{"compound": "tetragonal YNi₄P₃ (yttrium nickel phosphide)", "space_group": "P4/mmm, tetragonal", "method": "r2SCAN", "electronic density of states at the Fermi level N(E_F) [per eV per atom]": 0.56}
{"compound": "B2AsP", "space_group": "P-4m2", "system": "4 + 4 superlattice", "method": "PBEsol", "m_h* (harmonic average over directions) [m0]": 0.274, "median photon energy of the optical transitions [eV]": 5.743}
{"compound": "MnMoS4", "space_group": "Cmm2", "method": "r2SCAN+rVV10", "shortest Mn–S distance [Å]": 2.31, "shortest Mo–S distance [Å]": 2.36}
{"compound": "orthorhombic BeSiN₂", "space_group": "Pna2₁, orthorhombic", "system": "+0.75% (001) biaxial strain", "method": "PET-OMAD-S (machine-learned potential)", "volume [Å3/atom]": 8.5, "observed": "unstrained BeSiN2 (Pna21): volume = 8.36 Å³/atom (diffraction)"}